monoclinic TiLiRb₂Cl₆ [C2/m, No. 12]; r²SCAN+U+rVV10; mean Bader basin volume (Rb) 27.8 Å³; mean Bader basin volume (Li) 3.4 Å³; mean Bader basin volume (Ti) 9.3 Å³; mean Bader basin volume (Cl) 30.4 Å³
cubic Lu₃GdO₆ [Ia3̄, No. 206]; r2SCAN (remark: the magnetic order is undecided); net moment 0.70 μB per atom
Cu₂ZnSn₀.₃₇₅Ge₀.₆₂₅S₄ [Pmn2₁, No. 31], random substitutional alloy; HSE06; gaps to the conduction edge at other points (near k = (0, 0, 0.34)) 1.94 eV
monoclinic PbS₃(103̄) [P2₁/m, No. 11]; r²SCAN+rVV10; surface energy 0.25 J/m²
TlCd2InBr6 [C2/c]; r²SCAN+rVV10; energy above hull 80 meV/atom; cohesive energy 2.56 eV/atom; density 5.28 g/cm³; formation energy with spin-orbit coupling -0.878 eV/atom
orthorhombic Pb₂GaAu₂ [Cmc2₁, No. 36]; HSE06; energy of formation -0.06 eV per atom
ReFePd [P3m1], on the lattice of ReFeNi; HSE06 (remark: doubtful: a control may not isolate what it is meant to, or may not be quite as described); density of states within about 0.2 eV of the Fermi level 0.626 states/eV per atom; mean Fermi velocity 5.393 10⁵ m/s
monoclinic ZnSbO₂Br [P2₁/m, No. 11]; r²SCAN+rVV10; electron mass (at 10° from a) 0.51 m_e; electron mass (at 10° from the normal to the ab plane) 0.74 m_e; electron mass (along b) 3.7 m_e
trigonal BaCsB₃O₆ [P321, No. 150], vacant O site, Wyckoff site 6g, x = 0.09, y = 0.5, z = 0.7; r²SCAN with HSE06 band edges (remark: further charges may be stable); transition level above valence band (+2/0) 2.82 eV; transition level below conduction band (+2/0) 2.85 eV
tetradymite (Bi2Te2S) [R-3m], Pb on Bi's site; HSE06; transition level above valence band (0/-1) 0.00 eV; transition level below conduction band (0/-1) 0.78 eV
tetragonal Au₃Pd₄Mg [I4/mmm, No. 139]; r2SCAN; bulk modulus 154 GPa
monoclinic CH₂ClF [P2₁, No. 4]; r²SCAN+rVV10; bulk over shear modulus 1.67; longitudinal sound speed 3.10 km/s; transverse sound speed 1.79 km/s; mean sound speed 1.99 km/s; Debye temperature 255 K; minimum lattice thermal conductivity 0.69 W/(m K)
rhombohedral HfSrO₃ [R3̄, No. 148]; r2SCAN; elastic constant (C15) 15.9 GPa
Ag (100)/1L-WSSe (S side down); r²SCAN+rVV10; unrelaxed work of separation 0.701 J/m²; spacing 2.65 Å; work function of the contact 4.356 eV
rhombohedral Ta₄Ti₄C₅N₃ [R3̄m, No. 166]; r2SCAN; energy of formation -1.19 eV per atom
orthorhombic PtK₂Te₂ [Immm, No. 71]; r²SCAN+SOC (remark: The undoped crystal's own electrons and holes change the coefficient by 10 μV/K or more up to 10¹⁹ per cm³ at 900 K, and the second set's often at heavier doping and lower temperature too. Those values, of which some even have their sign reversed, hang on the gap, and on giving electrons and holes the same relaxation time. r2SCAN usually makes a gap too narrow. HSE06 gives these bands a gap of 1.39 eV); undoped conductivity over relaxation time (600 K) 0.0017 ×10¹⁸ per Ω m s; undoped conductivity over relaxation time (900 K) 0.074 ×10¹⁸ per Ω m s
RbBeInF4 [P21/m]; r2SCAN; electron density of states mass 2.3 m_e; effective density of conduction states at 300 K 8.6e+19 per cm³; distance to the next conduction band 0.63 eV; hole mass 1.3 m_e; hole density of states mass 3.0 m_e; effective density of valence states at 300 K 1.3e+20 per cm³
2H-CuInO2 [P63/mmc], In on Cu's site; r²SCAN with HSE06 band edges (remark: further charges may be stable); zero phonon line (electron capture at charge +2) 1.12 eV; relaxation energy (electron capture at charge +2) 0.26 eV; mean phonon energy (electron capture at charge +2) 63 meV; emission peak if radiative (electron capture at charge +2) 0.86 eV
tetragonal Zn₅IrNi₄ [P4/mmm, No. 123]; r2SCAN; shear modulus 56.2 GPa; Young's modulus 153 GPa; Poisson ratio 0.36; density 10.4 g/cm³; hydrostatic bulk modulus 180 GPa; universal anisotropy index 9.4
Ga8BiAs6N [F-43m], (110) surface; r2SCAN; work function 4.72 eV
2H-LaBr₂; r²SCAN+rVV10; bulk modulus 21 GPa
PuTc4As2 [Cmmm]; r2SCAN; states at Fermi level with spin-orbit coupling 0.23 per eV per atom
monoclinic AlAgCu [C2/m, No. 12]; r2SCAN; reflectance (450 nm) 62 %; reflectance (550 nm) 63 %; reflectance (633 nm) 61 %; reflectance (650 nm) 60 %
cubic RuWVNb [F4̄3m, No. 216]; r2SCAN; bulk modulus 254 GPa
Ni4Cu9Al11 [Cmmm]; r2SCAN; mean Bader charge (Ni) -2.27 e; mean Bader charge (Cu) -0.91 e; mean Bader charge (Al) 1.57 e
hexagonal Pb₃Pt₂NiY₃ [P6̄2m, No. 189]; r2SCAN; unscreened plasma energy of free electrons 3.36 eV; least unscreened plasma energy over polarisations 2.16 eV; lowest plasmon 13.28 eV; sunlight absorbed by an opaque piece 43 %; daylight through a 10 nm film 22 %; width of hyperbolic range 0.00 eV
rhombohedral PaYCa₂O₆ [R3, No. 146]; HSE06; calculated band gap 5.44 eV
cubic Te(001) [Pm3̄m, No. 221], 13.0 Å thick film; r2SCAN; surface energy 0.17 J/m²
MgNi12B5 [Immm]; r2SCAN; absorption of a small sphere in water (400 to 700 nm) 18 μm²/μm³; absorption of a small sphere in water (700 to 1350 nm) 4.4 μm²/μm³
monoclinic NbBiO₄ [C2/c, No. 15]; r2SCAN; volume 13.2 Å³ per atom [measured: NbBiO4 (P-1): volume 13.55 Å³/atom (diffraction)]
cubic antiperovskite Ca₃SbN, elements: metals; r²SCANh; energy of the cheapest swap of two unlike atoms 8.66 eV
monoclinic TiMnS₄ [P2/m, No. 10]; r²SCAN+rVV10; shear modulus 21.1 GPa; Young's modulus 53.3 GPa; Poisson ratio 0.27; density 3.33 g/cm³; hydrostatic bulk modulus 30.3 GPa; universal anisotropy index 9.5